zinc-blende GaN [F-43m] was studied in DFT (PBEsol), where its Poisson's ratio (Hill average) equals 0.261, its Vickers hardness (empirical estimate) equals 16.14 GPa, its longitudinal speed of sound in a polycrystal equals 7.355 km/s, its transverse speed of sound in a polycrystal equals 4.181 km/s and its elastic Debye temperature equals 615.4 K. When it is measured, the Knoop hardness is 17.95 GPa (zincblende). When GaN (P63mc) is measured, the longitudinal speed of sound is 7.8 km/s (from the single-crystal elastic constants), the transverse speed of sound is 4.44 km/s (from the single-crystal elastic constants) and the Debye temperature is 600 K (298 K). When GaN (wurtzite, P63mc) is measured, the Poisson's ratio is 0.23.
Within DFT (PBEsol), antifluorite Rb2S [Fm-3m] (at 6 GPa) is found to have a Poisson's ratio (Hill average) of 0.426, a longitudinal speed of sound in a polycrystal of 3.680 km/s, a transverse speed of sound in a polycrystal of 1.317 km/s and an elastic Debye temperature of 142.7 K.
Within DFT (PBEsol), diamond-cubic Ge [Fd-3m] is found to have a Poisson's ratio (Hill average) of 0.218, a longitudinal speed of sound in a polycrystal of 5.005 km/s, a transverse speed of sound in a polycrystal of 3.005 km/s and an elastic Debye temperature of 347.9 K. When Ge (Fd-3m) is measured, the Poisson's ratio is 0.28, the longitudinal speed of sound is 5.41 km/s, the transverse speed of sound is 3.207 km/s (cubic, 0 K) and the Debye temperature is 360 K (approximate value).
NaCl-type ScSb was studied in PET-OMAD-S (machine-learned potential), where its Poisson's ratio (Hill average) equals 0.271, its longitudinal speed of sound in a polycrystal equals 4.508 km/s, its transverse speed of sound in a polycrystal equals 2.526 km/s and its elastic Debye temperature equals 288.4 K.
Within DFT (PBEsol), antifluorite Li2S (under an applied pressure of 20 GPa) is found to have a Poisson's ratio (Hill average) of 0.320, a longitudinal speed of sound in a polycrystal of 8.765 km/s, a transverse speed of sound in a polycrystal of 4.511 km/s and an elastic Debye temperature of 667.9 K.
InB3N4 [P-43m] (-0.75% biaxial strain in the (001) plane) was studied in DFT (PBEsol), where its Poisson's ratio (Hill average) equals 0.274, its longitudinal speed of sound in a polycrystal equals 9.584 km/s, its transverse speed of sound in a polycrystal equals 5.344 km/s and its elastic Debye temperature equals 889.7 K.
Within DFT (PBE), Cd4SnSiO8 [F-43m] is found to have a Poisson's ratio (Hill average) of 0.376, a longitudinal speed of sound in a polycrystal of 5.275 km/s, a transverse speed of sound in a polycrystal of 2.350 km/s and an elastic Debye temperature of 332.4 K.
zinc-blende BP [F-43m] was studied in DFT (PBEsol), where its Poisson's ratio (Hill average) equals 0.135, its Vickers hardness (empirical estimate) equals 24.66 GPa, its longitudinal speed of sound in a polycrystal equals 11.35 km/s, its transverse speed of sound in a polycrystal equals 7.372 km/s and its elastic Debye temperature equals 1065 K. Measurements on it find a Poisson's ratio of 0.19, a Vickers hardness of 3500 kgf/mm² (microhardness) and a Debye temperature of 985 K.
NaCl-type NaH was studied in DFT (PBE), where its Poisson's ratio (Hill average) equals 0.175, its longitudinal speed of sound in a polycrystal equals 5.904 km/s, its transverse speed of sound in a polycrystal equals 3.706 km/s and its elastic Debye temperature equals 502.6 K.
Within DFT (PBEsol), NaCl-type YS is found to have a Poisson's ratio (Hill average) of 0.303, a longitudinal speed of sound in a polycrystal of 5.820 km/s, a transverse speed of sound in a polycrystal of 3.094 km/s and an elastic Debye temperature of 377.2 K. Experimentally, it has a Poisson's ratio of 0.284 (single crystal, isotropic average of ultrasonic single-crystal elastic constants), a longitudinal speed of sound of 5.79 km/s (from the elastic constants, on a single crystal), a transverse speed of sound of 3.181 km/s (single crystal, isotropic average of ultrasonic single-crystal elastic constants) and a Debye temperature of 370 K (from elastic constants, calculated from measured sound velocities, sound velocity).
C15 Ni2La [Fd-3m] was studied in DFT-LDA, where its Poisson's ratio (Hill average) equals 0.370, its longitudinal speed of sound in a polycrystal equals 4.386 km/s, its transverse speed of sound in a polycrystal equals 1.992 km/s and its elastic Debye temperature equals 269.4 K.
rock-salt NaBr [Fm-3m] was studied in PET-OMAD-S (machine-learned potential), where its Poisson's ratio (Hill average) equals 0.252, its longitudinal speed of sound in a polycrystal equals 3.369 km/s, its transverse speed of sound in a polycrystal equals 1.940 km/s and its elastic Debye temperature equals 216.2 K. Experiment gives it a Poisson's ratio of 0.27 (single crystal, 300 K, isotropic average of handbook single-crystal elastic constants), a longitudinal speed of sound of 3.33 km/s (rock salt, 300 K, Hill average of single-crystal elastic constants, ultrasonic pulse), a transverse speed of sound of 1.912 km/s (rock salt, 300 K, Hill average of single-crystal elastic constants, ultrasonic pulse) and a Debye temperature of 225 K (measured at about half the Debye temperature).
rock-salt RbCl was studied in DFT-LDA, where its Poisson's ratio (Hill average) equals 0.306, its longitudinal speed of sound in a polycrystal equals 3.359 km/s, its transverse speed of sound in a polycrystal equals 1.776 km/s and its elastic Debye temperature equals 185.5 K. Experimentally, it has a Poisson's ratio of 0.29 (cubic, 293 K, polycrystal average from single-crystal data), a longitudinal speed of sound of 3.08 km/s (at 298 K), a transverse speed of sound of 1.653 km/s (rock salt, 300 K, Hill average of single-crystal elastic constants, ultrasonic pulse) and a Debye temperature of 168.8 K (NaCl structure, 0 K, from elastic constants, low-temperature limit).
Within DFT (PBEsol), TiSiC2 [P3m1] (ε_[11-20] = +2.25%, uniaxial) is found to have a Poisson's ratio (Hill average) of 0.302, a longitudinal speed of sound in a polycrystal of 8.676 km/s, a transverse speed of sound in a polycrystal of 4.621 km/s and an elastic Debye temperature of 680.5 K.
fcc Re was studied in DFT-LDA, where its Poisson's ratio (Hill average) equals 0.284, its longitudinal speed of sound in a polycrystal equals 5.641 km/s, its transverse speed of sound in a polycrystal equals 3.099 km/s and its elastic Debye temperature equals 422.9 K. In experiments on Re (P63/mmc), the Poisson's ratio is 0.26 (polycrystal, 298 K), the longitudinal speed of sound is 5.3 km/s (polycrystal) and the transverse speed of sound is 2.89 km/s (ultrasonic). In experiments on Re (phase not stated), the Debye temperature is 430 K (calorimetric, from low-temperature heat capacity).
antiperovskite InLa3N [Pm-3m] was studied in DFT (PBEsol), where its Poisson's ratio (Hill average) equals 0.238, its longitudinal speed of sound in a polycrystal equals 4.363 km/s, its transverse speed of sound in a polycrystal equals 2.557 km/s and its elastic Debye temperature equals 285.0 K.
rock-salt LiH was studied in PET-OMAD-S (machine-learned potential), where its Poisson's ratio (Hill average) equals 0.124, its longitudinal speed of sound in a polycrystal equals 10.18 km/s, its transverse speed of sound in a polycrystal equals 6.668 km/s and its elastic Debye temperature equals 1097 K. As measured, it has a Poisson's ratio of 0.106 (isotropic average of measured elastic constants), a longitudinal speed of sound of 10.67 km/s (polycrystal, 298 K, 6Li isotope, ultrasound), a transverse speed of sound of 6.7 km/s (polycrystal, 298 K, 7Li isotope, shock waves) and a Debye temperature of 936 K (0 to 298 K, calorimetric, average over temperature range).
zinc-blende BeSe [F-43m] (at 10 GPa) was studied in DFT (PBEsol), where its Poisson's ratio (Hill average) equals 0.281, its longitudinal speed of sound in a polycrystal equals 6.412 km/s, its transverse speed of sound in a polycrystal equals 3.541 km/s and its elastic Debye temperature equals 474.0 K.
Within DFT (PBEsol), alpha′-InAg3 (under an applied pressure of 2.5 GPa) is found to have a Poisson's ratio (Hill average) of 0.382, a longitudinal speed of sound in a polycrystal of 3.885 km/s, a transverse speed of sound in a polycrystal of 1.699 km/s and an elastic Debye temperature of 220.7 K.
gray tin (Sn) was studied in DFT-LDA, where its Poisson's ratio (Hill average) equals 0.249, its longitudinal speed of sound in a polycrystal equals 3.712 km/s, its transverse speed of sound in a polycrystal equals 2.146 km/s and its elastic Debye temperature equals 221.2 K. Experiment gives it a Debye temperature of 210 K (gray). Experiment gives Sn (I41/amd) a Poisson's ratio of 0.33 (293 K, annealed), a longitudinal speed of sound of 3.32 km/s (298 K) and a transverse speed of sound of 1.67 km/s (298 K).
hawleyite (CdS) was studied in PET-OMAD-S (machine-learned potential), where its Poisson's ratio (Hill average) equals 0.373, its longitudinal speed of sound in a polycrystal equals 4.119 km/s, its transverse speed of sound in a polycrystal equals 1.853 km/s and its elastic Debye temperature equals 213.5 K. In experiments on CdS (P63mc), the Poisson's ratio is 0.364 (isotropic average of measured elastic constants), the longitudinal speed of sound is 4.5 km/s (300 K), the transverse speed of sound is 1.8 km/s (300 K) and the Debye temperature is 219 K.
rock-salt HfC [Fm-3m] was studied in DFT (PBEsol), where its Poisson's ratio (Hill average) equals 0.202, its longitudinal speed of sound in a polycrystal equals 6.266 km/s, its transverse speed of sound in a polycrystal equals 3.831 km/s and its elastic Debye temperature equals 546.4 K. In experiments on it, the Poisson's ratio is 0.18 (cubic) and the Debye temperature is 552 K (NaCl type, from elastic constants).
NaCl-type BaSe was studied in DFT-LDA, where its Poisson's ratio (Hill average) equals 0.269, its longitudinal speed of sound in a polycrystal equals 3.824 km/s, its transverse speed of sound in a polycrystal equals 2.151 km/s and its elastic Debye temperature equals 219.5 K.